Calculated properties

ZrPtSi in Pnma, holes by r2SCAN + spin-orbit coupling (remark: The undoped crystal's own electrons and holes change the coefficient by 10 μV/K or more up to 10²¹ per cm³ at 300 K, up to 10²¹ at 600 K and up to 10²¹ at 900 K, and the second set's often at heavier doping and lower temperature too. Those values, of which some even have their sign reversed, hang on the overlap, and on giving electrons and holes the same relaxation time. HSE06 gives these bands no gap) → Seebeck coefficient (1e+18 cm⁻³ doping, 900 K) -19 μV/K, Seebeck coefficient (1e+19 cm⁻³ doping, 900 K) -18 μV/K, Seebeck coefficient (1e+20 cm⁻³ doping, 900 K) -11 μV/K, Seebeck coefficient (1e+21 cm⁻³ doping, 900 K) 44 μV/K
tetragonal Ti3NbC2N2 (1 0 0) surface in #123 by r2SCAN → surface energy per unit area 1.52 J/m2
amorphous In41Sn23Zn22W14 oxide by r2SCAN+rVV10 (remark: a learned potential made the glass) → electronic dielectric constant 4.29, εs 15.8
MgSiO3 post-perovskite in Cmcm, at 4.5 GPa by rigid-ion Morse (force field) → atomic volume 8.5 Å3/atom [measured: MgSiO3 (Pbca) at ambient pressure: volume = 10.42 Å³/atom (diffraction)]